[an optimally tuned hybrid with spin-orbit coupling] double perovskite Sr2CdTeO6: calculated band gap = 4.36 eV; vs experiment: band gap 3.8 eV (powder, diffuse reflectance)
[r²SCAN] Zr3CuAl3Si2 (P-62m), (10-10) surface, 11.6 Å film: calculated band gap = 0.00 eV
[HSE] Hf3CN2 (P-62m, No. 189): calculated band gap = 0.00 eV
[HSE06+D3] rutile (TiO2): calculated band gap = 3.47 eV; vs experiment: band gap 3.0 eV (rutile, bulk)
[HSE] ZrSn3F10 (Cmcm, No. 63): calculated band gap = 5.12 eV
[HISS] NbCu7 (Fm-3m, No. 225): calculated band gap = 0.00 eV
[HISS] Sm2CrMoO8 (I-4m2), +1.5% uniaxial strain along [001] (remark: doubtful: the run may have ended in a false, metastable or unconverged electronic or spin state): calculated band gap = 0.00 eV
[HSE] C14H11KO4 (C2/c, No. 15): calculated band gap = 4.46 eV
[HSE] Y2NBrCl2 (C2/m): calculated band gap = 2.99 eV
[r2SCAN+rVV10] IrGe (P4/nmm), on the lattice of NiGe: calculated band gap = 0.00 eV; vs experiment: unstrained IrGe (B13, MnP type, Pnma): band gap 0 eV (a metal, no gap)
[GGA-PBEsol] In2Ge2S7 (Fd-3m, No. 227), under 4 GPa: calculated band gap = 0.00 eV
[HSE] half-Heusler LiZnP: calculated band gap = 1.89 eV; vs experiment: band gap 2.04 eV (direct)
[r2SCAN+rVV10] LuI3 (P63/mmc): calculated band gap = 2.21 eV; vs experiment: LuI3 (R-3): band gap 4.2 eV
[DD-r2SCANH+SOC] Zn2TiSnO6 (R3): calculated band gap = 5.22 eV
[PBEsol+DMFT] HfPdFeGa (I-4m2, No. 119), [001]–[110] shear strain: +3.6%: calculated band gap = 0.00 eV
[HSE06 with spin-orbit coupling] Ba2SrIn2O6 (I4/mmm): calculated band gap = 2.20 eV